DFT results

Na5MgSnSb (P-6m2); G0W0 with spin-orbit coupling; calculated VBM–CBM gap 0.65 eV
orthorhombic Pb3O4; r2SCAN+rVV10; total magnetic moment per atom 0.00 Bohr magnetons per atom
In2IBr (Pmmn); r2SCAN+rVV10; theoretical density 5.40 g/cm3; E_compound − E_competing phases 6 meV per atom; energy of cohesion 2.68 eV atom⁻¹
intermetallic Mn2FeNi (P4/mmm); r2SCAN; formation energy from the elements -0.06 eV atom⁻¹
calcium carbide CaC2 (I4/mmm), (100) plane strained biaxially by +2.4%; PBEsol (remark: without LO-TO splitting); highest phonon wavenumber at q = 0 (without LO–TO splitting) 1856 1/cm [experimental value: unstrained CaC2 (I4/mmm): highest zone-centre phonon 1858 cm⁻¹ (Raman)]
wurtzite-derived Zn2SbN3; r2SCAN; total magnetic moment per atom 0.00 Bohr magnetons per atom
MnSbO4 (I4_1md); HSE06; calculated minimum vertical gap between the valence and conduction bands 0.94 eV
CuAl2 (Cmcm); PBEsol; average volume per atom 14.3 A^3/atom [experimental value: CuAl2 (I4/mcm): volume 14.96 Å³/atom (diffraction)]
SbOF (P2_12_12_1); r2SCAN+rVV10; average volume per atom 16.2 A^3/atom [experimental value: SbOF (Pnma): volume 16.62 Å³/atom (diffraction)]
w-BN; PBE; average electron effective mass 0.41 m_0
zinc-blende GaP (F-43m), at p = 4 GPa; B3LYP; calculated Eg (direct) 3.460 eV [experimental value: GaP (F-43m) at ambient pressure: smallest direct gap 2.76 eV (E0 transition)]
Pt3S2Se4 (C2/m), isolated sheet, 2-layer slab; PBE+D3(BJ); energy of cleavage 0.66 J m⁻²